According to r²SCAN, L10 CdPd has a crystal density of 10.75 g/cm3, an energy relative to the most stable decomposition products of -51 meV per atom, a cohesive energy of 3.05 eV per atom and a DOS(EF) of 0.23 per eV per atom.
At the GGA-PBEsol level, ThB2C in Pmma shows a crystal density of 9.14 g/cm3 and a DOS(EF) of 0.20 per eV per atom.
At the HSE level, ZnC2N2 in P42nm shows a theoretical bandgap of 7.61 eV.
At the DD-r2SCANH with spin-orbit coupling level, SnNaCl3 in Pna21 shows a difference between the lowest direct and fundamental band gaps (E_dir − Eg) in DD-r2SCANH of 0.00 eV.
According to HSE, AuLuSe2 in Pnma has a theoretical bandgap of 1.88 eV.
At the r²SCAN level, NiMn2SSe2 in P3m1 (remark: doubtful) shows a near-Fermi-level density of states (DOS, window half-width ≈ 0.2 eV) of 0.230 states/eV per atom, a spin polarization near EF of 99.59 % and a largest on-site spin moment of 4.205 μB.
According to GGA-PBE, Al3Ga3N5As in Cm ((010) in-plane biaxial strain of -2%) has a longest Ga bond length in the first coordination shell of 2.042 Å and a lattice strain perpendicular to the (010) planes of 1.579 %.
According to r²SCAN, Pt2IrB3 in P-3m1 has a crystal density of 15.05 g/cm3, an energy relative to the most stable decomposition products of 52 meV per atom, a cohesive energy of 6.35 eV per atom and a DOS(EF) of 0.28 per eV per atom.
According to r²SCAN, Co6Ga2Se7S2 in F222 has a crystal density of 5.06 g/cm3 and a cohesive energy of 3.83 eV per atom.
According to SevenNet-0 (machine-learned potential), rock-salt ScP in Fm-3m has a mean atomic volume of 18.8 A^3/atom. As measured, it has a volume of 18.74 Å³/atom (diffraction).
According to GGA-PBEsol, ordered Si0.5Ge0.25Sn0.25 in P-4m2 ((001) in-plane biaxial strain of +1%) has a mean atomic volume of 24.3 A^3/atom.
At the r2SCAN+U level, MnNi3Cl8 in R-3m shows a mean atomic volume of 21.9 A^3/atom.